First-principles data

CuAl$_3$ (I4/mmm, no. 139), same cell size and shape as TiAl$_3$
functional: GGA-PBEsol
computed bandgap: 0.00 eV

ScAlO$_3$ (R3m, no. 160)
functional: HSE
computed bandgap: 4.32 eV

Li$_5$NbO$_5$ (C2/m, no. 12)
functional: r2SCAN+rVV10
computed bandgap: 3.59 eV

Na$_2$SiO$_3$ (Cmc2$_1$, no. 36)
functional: HSE
computed bandgap: 5.69 eV

LaO(O$_3$) (Pcca, no. 54)
functional: HSE
computed bandgap: 2.77 eV

LaPtCu (Pnma)
functional: r²SCAN
computed bandgap: 0.00 eV

SrThN2 (R-3m)
functional: HSE
computed bandgap: 1.87 eV

NaGe$_2$N$_3$ (Cmc2$_1$, no. 36)
functional: HSE
computed bandgap: 4.07 eV

BaSr$_4$O$_5$ (I4/m, no. 87)
functional: DD-RSH-CAM with spin-orbit coupling
computed bandgap: 5.60 eV

BaGaSiH (Cm, no. 8)
functional: HSE06@PBE
computed bandgap: 0.88 eV

BiSCl (Pnma)
functional: HSE
computed bandgap: 2.68 eV
expt.: band gap = 1.89 eV (experimental value quoted from Springer Materials)

Na$_2$Li$_2$Cu$_2$Se$_3$ (I4mm, no. 107)
functional: DD-r2SCANH with spin-orbit coupling
computed bandgap: 2.34 eV

BaSbI (P2$_1$/m, no. 11)
functional: HSE06+D3
computed bandgap: 0.00 eV

Al$_2$SeS (P$\bar{6}$m2, no. 187)
functional: PBE+D3(BJ)
computed bandgap: 1.28 eV

B1 SrTe
functional: HSE06@PBE
computed bandgap: 2.40 eV
expt.: smallest direct gap = 3.6 eV (optical spectroscopy)

LaAu3O6 (R-3m)
functional: HSE
computed bandgap: 2.72 eV

In6Se5S (Cm)
functional: PBE0@PBE
computed bandgap: 1.63 eV

Tl2PbCdSe4 (I-42m)
functional: HSE
computed bandgap: 0.46 eV

In$_2$O$_3$ (R$\bar{3}$, no. 148)
functional: LDA
computed bandgap: 1.28 eV
expt.: In2O3 (cubic, Ia-3): band gap = 2.8 eV

La$_3$NiN (Pnma, no. 62)
functional: GGA-PBEsol
computed bandgap: 0.00 eV

tetragonal PbTiO3 (P4mm), -2% biaxial strain in the (001) plane
functional: GW (G₀W₀@LDA)
computed bandgap: 3.33 eV

CdGeN2 (I-42d)
functional: HSEsol
computed bandgap: 2.12 eV

BaSrZrPbO$_6$ (Pmmm, no. 47)
functional: LDA
computed bandgap: 1.90 eV

YIn(AsO4)2 (I-4m2)
functional: HSE
computed bandgap: 4.55 eV